Computed values

Crystal, Space group, System, Method, Result, experimental value
CuC5NH5Cl3, No. 2, -, r2SCAN+rVV10, electron m* at 2° relative to the c axis 14 m_e, -
Zn2MgSeTe2, No. 156, "+3.6% uniaxial strain along [0001], other dimensions held", GGA-PBEsol, E_strained − E_unstrained 9.282 meV/atom; axial stress under uniaxial loading (tensile positive) 3.045 GPa, -
AuTa, No. 123, -, DFT-LDA, frequency of the lowest Γ-point optical mode (negative values denote imaginary frequencies) 109.5 cm-1, -
β-Si3N4, P63/m, -, r2SCAN meta-GGA, mean electronic dielectric constant ε_∞ 4.005; long-wavelength refractive index n_∞ averaged over polarisation directions 2.001; optical anisotropy Δn (n_e − n_o) 0.021, "electronic permittivity 4, refractive index 2.05 (β, at 589 nm, least principal value)"